Crystal; Symmetry; Case; Theory; Remark; Result; experiment
Ca2CuH5; I4mm; -; r²SCAN; -; formation energy from the elements -0.5 eV/atom; -
SrAg2In; Pmma; -; isotropic Eliashberg theory in PBEsol; -; superconducting critical temperature Tc from the isotropic Eliashberg equations 0.1 K; -
KI3Cl2; P21/m; -; r2SCAN+rVV10; without LO-TO splitting; highest-frequency Γ mode without LO–TO splitting 251 cm^-1; -
Ba2CsAsH2; P-3m1; -; the Bethe-Salpeter equation (on r2SCAN's bands); -; "S1 exciton binding energy (BSE) 0.352 eV; energy separation from S1 to the first bright excitonic state 0.000 meV; total oscillator strength density of the lowest-lying bright exciton 0.41 per nm³; ΔEST 100.5 meV"; -
rhombohedral GeTe; -; -; GGA-PBE; -; directional harmonic mean hole mass ⟨1/mh*⟩⁻¹ 0.211 m₀; hole mass 0.3 m_e (2e+20 carriers per cm³, density-of-states)
intermetallic RhBe3; P-3m1; -; anisotropic Eliashberg theory in r2SCAN; -; anisotropic Eliashberg Tc (r2SCAN) 2.4 K; -
titanium vanadium oxide (TiVO4); Cmmm; -; PET-OMat-S (machine-learned potential); -; energy difference ΔE with respect to the C2/c phase -0.88 meV/atom; -
potassium manganese iron sulfide (K2Mn2FeS4); Ccc2; -; GGA-PBE; -; "maximum local magnetic moment 3.61 μB; magnetization 0.24 T"; -
ordered Ge1.5Si1.5N4; Pm; Ce at the Si position (site 2 of 3), sublattice concentration 1/6; r²SCAN; doubtful: it includes the strain energy of another functional's geometry; energy of substitution 2.3 eV; -
breithauptite (NiSb); P63/mmc; -; GGA-PBEsol; -; "smallest principal value of the phonon-limited resistivity tensor at 300 K 7.91 μΩ-cm; electrical resistivity anisotropy ratio (max/min) 1.30; electron-phonon resistivity at 77 K in the Ziman approximation 1.45 μΩ-cm; phonon-limited (1/ρ)(dρ/dT) at T = 300 K 0.36 % per K; electron mean free time in the Drude model at 300 K 14.0 fs; unscreened plasma energy ħω_p calculated with the PBEsol functional 6.38 eV"; -
indium aluminum arsenide (In2AlAs3); Imm2; -; GGA-PBEsol; doubtful: the gap is so narrow that the bands may be inverted; directional harmonic mean hole mass ⟨1/mh*⟩⁻¹ 0.061 m₀; -
Ga2B2N3P; Pmm2; at 2 GPa; DFT-LDA; -; effective mass of electrons 0.39 m₀; -
WMo3; P2/m; -; r²SCAN; -; lowest zone-center optical phonon frequency (negative if imaginary) 138.7 cm^-1; -
paraelectric hexagonal MnYO3; -; -; r2SCAN+U; -; crystallographic density Dx 5.10 g/cm^3; MnYO3 (hexagonal, P63cm): density 5.14 g/cm³ (single crystal)
Sb2SeS2; P21/m; -; GGA-PBEsol; -; mean atomic volume 25 Å3/atom; -
ordered Mg0.5Zn0.5Te; P-4m2; biaxially strained by +1% in the (001) plane, cell otherwise fixed; MS2; -; directional harmonic mean hole mass ⟨1/mh*⟩⁻¹ 0.327 m₀; -
CuF2; -; sheet, -1.2% biaxial strain in its plane; RPBE+D3; -; "directional harmonic mean hole mass ⟨1/mh*⟩⁻¹ 3.155 m₀; maximum atom-resolved spin moment 0.693 μB"; -
silver tantalum vanadium oxide (Ag2TaVO6); Pmc21; -; r²SCAN; -; "crystallographic density Dx 7.60 g/cm^3; cohesive energy (E_coh) 5.55 eV/atom"; -
PbICl; P-3m1; -; r2SCAN+rVV10; -; formation energy from the elements -1.0 eV/atom; -
InGaN2; R3m; +3% uniaxial strain along [0001]; GGA-PBEsol; -; "Voigt–Reuss–Hill shear modulus 70.81 GPa; polycrystalline Young's modulus (Hill) 182.2 GPa; elastic stiffness constant C11 254.8 GPa; elastic stiffness constant C12 94.25 GPa; elastic stiffness constant C13 69.57 GPa; elastic stiffness constant C33 306.4 GPa"; -
titanium tantalum nitride (TiTaN); P3m1; -; GGA-PBEsol; -; Debye temperature ΘD from the average sound velocity 499.1 K; -
Zr2NH2; P-3m1; -; r²SCAN; -; "crystallographic density Dx 6.44 g/cm^3; decomposition energy ΔEd (compound minus competing phases) -6 meV/atom; DOS(EF) 0.33 per eV per atom"; -
FeOF; Pca21; -; r2SCAN+U; -; formation energy from the elements -2.1 eV/atom; -
PbSnGe2Se4; Pm; (001) plane strained biaxially by +2.25%; GW (G0W0 from PBE); -; computed min. direct gap 1.071 eV; -
CaPbO2; C2/c; -; r²SCAN; without LO-TO splitting; highest-frequency Γ mode without LO–TO splitting 384 cm^-1; -
intermetallic HfBe2; P63/mmc; spin-unpolarized; r²SCAN; -; "crystallographic density Dx 8.57 g/cm^3; cohesive energy (E_coh) 4.75 eV/atom; DOS(EF) 0.70 per eV per atom"; HfBe2 (P6/mmm): density 8.322 g/cm³ (X-ray density)
nickel manganese sulfide (NiMnS2); Pnnm; -; r²SCAN; -; net magnetic moment μ 0.0 Bohr magnetons per atom; -
ThNbO4F; C2/c; -; r²SCAN; -; mean atomic volume 16 Å3/atom; -
3C-SiC; F-43m; -; CHGNet 0.3.0 (machine-learned potential); -; mean atomic volume 10 Å3/atom; volume 10.35 Å³/atom (diffraction)
YbCN2; R-3m; -; r2SCAN+rVV10; -; "crystallographic density Dx 6.33 g/cm^3; cohesive energy (E_coh) 5.89 eV/atom"; -
fcc Cu; -; -; WC; -; computed VBM–CBM gap 0.0 eV; band gap 0 eV (a metal, no gap)
potassium silver copper fluoride (K2AgCuF6); P21/c; -; r²SCAN; -; "maximum local magnetic moment 1.03 μB; magnetization 0.00 T; energy gain of the FM state over the most stable alternative spin configuration -49.9 meV per magnetic atom"; -